First-principles data

r2SCAN+rVV10 predicts that Mn6GePo4 (space group I4/mmm) has an atomic volume of 26.7 Å³/atom.
r2SCAN+rVV10 gives Y2P (space group P-3m1) an atomic volume of 27.8 Å³/atom.
r2SCAN+rVV10 gives Cs2KNbBr6 (space group C2/m) an atomic volume of 36.5 Å³/atom.
DFT-LDA predicts that RbLi2SbBr6 (space group R-3) has an atomic volume of 31.3 Å³/atom.
HISS+SOC gives HfTaV (space group Imma) (remark: doubtful: the cells may be in different spin or electronic states, so their differences needn't come from the stated change) an atomic volume of 18.4 Å³/atom.
As measured, unstrained Cu2ZnGeSe4 (I-42m) has a volume of 21.73 Å³/atom (diffraction). SevenNet-0+D3(BJ) (machine-learned potential) predicts that stannite CZGSe (+1% biaxial strain in the (100) plane) has an atomic volume of 21.7 Å³/atom.
MACE-MPA-0 (machine-learned potential) predicts that Ag2HgSiOTe3 (space group Cm) has an atomic volume of 29.7 Å³/atom.
optB86b-vdW gives hafnium tritelluride (HfTe3) (space group P2_1/m) an atomic volume of 28.7 Å³/atom.